Compound & Symmetry & Case & lab value & Method & Remark & Result \\
\hline
RbMgIrCl$_{6}$ & P312, #149 & neutral vacant Cl site, simulation box of 27 atoms & - & r²SCAN & - & net spin moment of the cell 1 μB; largest spin moment on one atom 0.623 μB \\
KCu$_{4}$(AsO$_{4}$)$_{3}$ & C2/c, #15 & - & - & r2SCAN+U & - & calculated least direct gap 2.17 eV \\
CuInSnSe4 & I-4 & - & - & HSE06 & - & lattice thermal conductivity in its best direction at 300 K by the Boltzmann equation in HSE06 5.87 W/(m K) \\
Ni9Al2Si & P4/mmm & at 3 GPa & - & r²SCAN & - & change in volume -1.350 % \\
RhRuO4 & I41md & - & - & r²SCAN & - & mean Bader charge (Rh) 1.64 e; mean Bader charge (Ru) 1.95 e; mean Bader charge (O) -0.90 e \\
InSeO3F & P-1 & - & - & r²SCAN & - & electron effective mass 0.74 electron masses \\
Ba$_{2}$Mg$_{2}$As$_{2}$O & C2/m, #12 & absolute temperature 300 K & - & r²SCAN & - & lattice thermal conductivity within one 100 nm grain (a) 1.7 W/(m K); lattice thermal conductivity within one 100 nm grain (b) 1.5 W/(m K); lattice thermal conductivity within one 100 nm grain (c) 1.3 W/(m K) \\
R$\bar{3}$m PdCoO$_{2}$(01$\bar{1}$2)/F$\bar{4}$3m GaN(110) & - & - & - & r2SCAN+rVV10 & - & shortest distance across 1.90 Å; interface dipole 0.23 eV \\
NaBa4Sb3O12 & Im-3m & Na on Ba's site & - & r2SCAN with HSE06 band edges & further charges may be stable & zero phonon line (electron capture at charge 0) 2.79 eV; relaxation energy (electron capture at charge 0) 0.98 eV; mean phonon energy (electron capture at charge 0) 56 meV; lower bound on the Huang Rhys factor (electron capture at charge 0) 17.3; classical barrier to nonradiative capture (electron capture at charge 0) 0.84 eV; emission peak if radiative (electron capture at charge 0) 1.81 eV \\
N$_{2}$S$_{3}$O & Cc, #9 & - & - & r2SCAN+rVV10 & - & electron mass (at 10° from c) 7.2 m_e; electron mass (along b) 14 m_e; electron mass (at 10° from the normal to the bc plane) 21 m_e \\
Cr$_{2}$Zn$_{2}$Al$_{7}$ & C2/m, #12 & - & - & r²SCAN & - & states at the Fermi level 0.36 per eV per atom \\
PbCu$_{2}$O$_{2}$ & C2/c, #15 & - & band gap = 1.7 eV (powder, optical measurement) & r²SCAN & - & r2SCAN gap without the coupling 0.85 eV \\
Ni$_{2}$Ga$_{2}$Ge & C2/m, #12 & - & - & LDA & - & density of states within about 0.4 eV of the Fermi level 0.306 states/eV per atom \\
hcp Fe & P6$_{3}$/mmc, #194 & applied [0001]–[1$\bar{1}$00] shear of +2.25% & - & PET-OMat-S (machine-learned potential) & - & lowest optical phonon at the zone centre (negative if imaginary) 247.0 cm⁻¹ \\
C14 ScFe$_{2}$ & - & - & a = 4.974, c = 8.135 Å (300 K, powder XRD) & optB88-vdW & - & lattice constant a 4.874 Å; lattice constant c 8.003 Å \\
PbCd5Se6 & C2/m & on the lattice of PbSn5Se6 & - & HSE06 & doubtful: a control may not isolate what it is meant to, or may not be quite as described & calculated smallest direct gap 1.819 eV \\
Fe$_{3}$Rh$_{4}$Zn & R$\bar{3}$m, #166 & - & - & r²SCAN & - & reflectance (450 nm) 62 %; reflectance (550 nm) 59 %; reflectance (633 nm) 58 %; reflectance (650 nm) 59 % \\
CaIn$_{5}$Ga & P4/mmm, #123 & - & - & r²SCAN & - & width of hyperbolic range 0.00 eV; mean interband ε2 from 800 to 2500 nm 53 \\
Bi$_{2}$InS$_{4}$Cl & C2/m, #12 & - & - & PBEsol & - & bulk modulus 54 GPa \\
HfO$_{2}$ & Pca2$_{1}$, #29 & Si substituting for Hf paired with Ti substituting for Hf & - & HSE06 & the host may rearrange around Si_Hf–Ti_Hf(+2); shallow levels aren't counted & highest stable charge 2 e \\
Mn5Ge3Br16 & Cm & - & - & r2SCAN+U+rVV10 & - & Curie temperature 20 K; mean field temperature 48 K; Curie Weiss temperature -34 K; magnon bandwidth 6.3 meV \\
NaLiSc2Te4 & I-4 & - & - & LDA & - & volume 34.0 Å³ per atom \\
monoclinic SiP$_{2}$O$_{7}$ & - & (100)-oriented surface, terminated by 2 O over O and O & - & r²SCAN & - & filled surface states above valence top 0.79 eV; empty surface states below conduction bottom 0.65 eV; tensile surface stress averaged over directions 0.8 N/m \\
SrLaO & C2/m, #12 & - & - & r2SCAN+rVV10 & - & nearest neighbours (La–O) 2.35 Å; nearest neighbours (Sr–Sr) 4.16 Å \\
Bi$_{2}$H$_{2}$ClI$_{3}$ & P3m1, #156 & - & - & PET-OMat-S+D3(BJ) (machine-learned potential) & - & lowest optical phonon at the zone centre (negative if imaginary) -95.04 cm⁻¹ \\
sinoite (Si$_{2}$N$_{2}$O) & - & C substituting for N paired with C substituting for N & - & r²SCAN & - & metastable transition level above valence band (+2/+1) -0.23 eV; metastable transition level above valence band (+1/0) -0.12 eV \\
Li2LaCeS4 & P2/m & - & - & r2SCAN shifted to the HSE06 gap & - & refractive index at long wavelengths 2.15; electronic permittivity 4.64; refractive index at 589 nm 2.22; birefringence at long wavelengths 0.093; birefringence at 589 nm 0.107; onset of direct absorption at 1 per μm 2.85 eV \\
AuInI4 & I-4 & - & - & r2SCAN+rVV10 shifted to the HSE06 gap & - & calculated onset above band gap 0.03 eV; onset of direct absorption at 10 per μm 2.94 eV; direct absorption at 589 nm 0.00 per μm; efficiency of an ideal solar cell 0.5 μm thick by direct absorption 14.1 % \\
RbLiBeF4 & P63 & - & - & r²SCAN & - & mean Bader basin volume (Rb) 25.5 Å³; mean Bader basin volume (Li) 2.9 Å³; mean Bader basin volume (Be) 1.3 Å³; mean Bader basin volume (F) 16.5 Å³ \\
Cs$_{2}$CaSn$_{2}$S$_{4}$ & C2/m, #12 & - & - & HSE06 & - & calculated least direct gap 1.68 eV; calculated band gap with spin-orbit coupling 1.54 eV; calculated least direct gap with spin-orbit coupling 1.67 eV \\
Cd$_{4}$OS$_{3}$ & Pmn2$_{1}$, #31 & vacant Cd site, site multiplicity 4, Wyckoff letter b, coordinates 0.23, 0.68, 0.0 & - & r2SCAN with HSE06 band edges & - & transition level above valence band (0/-2) 1.13 eV; transition level below conduction band (0/-2) 0.64 eV \\
2H beta-GaSe & - & - & density = 5.03 g/cm³ (hexagonal) & optB86b-vdW & - & density 4.94 g/cm³; energy above competing phases -68 meV/atom \\